DFT results

Compound  Space group  System  experiment  Method  Remark  Result
K3AgBr4  Pm-3m  -  -  r2SCAN+rVV10  without LO-TO splitting  highest-frequency Γ mode without LO–TO splitting 168 cm⁻¹
gadolinium cuprate  I4/mmm  -  -  r2SCAN+rVV10  -  net magnetization 0.00 Bohr magnetons per atom
Ga2SiO5  P2_1/m  -  -  r²SCAN  -  net magnetization 0.00 Bohr magnetons per atom
Ba3Ge2O4Te3  R3m  -  -  r2SCAN with independent particles and HSE06's gap  -  electronic contribution to the relative permittivity at the independent-particle level 4.92; polarization anisotropy of the absorption onset 0.18 eV; theoretical maximum solar cell efficiency for a film 500 nm thick 5.1 %; abs. coeff. (589 nm) 0.00 per μm
C15 HfZn2  Fd-3m  +1.6% biaxial strain in the (001) plane  -  GGA-PBEsol  -  ρ0 × λ (∥ c) 11.91 10⁻¹⁶ Ω m²; ΔE vs. the undeformed cell 5.463 meV/atom; average in-plane stress (tensile positive) 3.363 GPa
Ba3Bi4I2  I4/mmm  -  -  r²SCAN  -  photon-energy span of the hyperbolic band 1.93 eV; C* (CIE L*C*h) 20; CIELAB lightness 79; CIELAB a* 2; b* value 20; lowest plasma energy Ep over electric-field directions 0.30 eV
LiF  Fm-3m  at 3 GPa  LiF (Fm-3m) at ambient pressure: volume = 8.17 Å³/atom (diffraction)  WC  -  V/N 8.0 Å³/atom
Li2PO2N  Cmc2_1  -  -  r2SCAN+rVV10  -  net magnetization 0.00 Bohr magnetons per atom